formula & symmetry & case & theory & V/N [Å³ per atom] & expt. \\
\hline
FeVO3 & R-3 & - & r2SCAN+rVV10 & 9.9 & - \\
AlB2-type niobium diboride & P6/mmm, #191 & +2% biaxial strain parallel to (11-20) & DFT-PBE & 9.7 & - \\
LiPo & Fm-3m & - & r2SCAN+rVV10 & 24.9 & - \\
La9Co & P-3m1, #164 & - & DFT-r2SCAN & 36.5 & - \\
Zr2Nb5Zn & R-3m, #166 & - & DFT-r2SCAN & 18.8 & - \\
beta-strontium disilicide & - & - & DFT-PBEsol & 22.0 & volume = 22.63 Å³/atom (diffraction) \\
TaW7 & Im-3m & - & DFT-r2SCAN & 16.1 & - \\
Mg2ZnS3 & C2/m, #12 & - & r2SCAN+rVV10 & 17.0 & - \\
LaSbS & P4/nmm & - & r2SCAN+rVV10 & 26.3 & - \\
Y2GeI2 & R-3m, #166 & - & optB86b-vdW & 32.0 & - \\
L12 YIn3 & - & at 4 GPa & DFT-PBE & 23.6 & YIn3 (Pm-3m) at ambient pressure: volume = 24.33 Å³/atom (diffraction) \\
V5O4F2 & P-3m1, #164 & - & r2SCAN+U+rVV10 & 10.5 & - \\
Ba2TaSbO6 & Fm-3m, #225 & - & r2SCAN+rVV10 & 15.3 & - \\
Pb2SnS2Se & I4/mmm, #139 & - & PET-OMat-S (machine-learned potential) & 27.3 & - \\
LiMgCdIn & I-4m2, #119 & - & DFT-r2SCAN & 20.6 & - \\
cubic BAs & F-43m & +3% biaxial strain in the (001) plane & PET-OMat-S (machine-learned potential) & 14.6 & unstrained BAs (F-43m): volume = 13.63 Å³/atom (diffraction) \\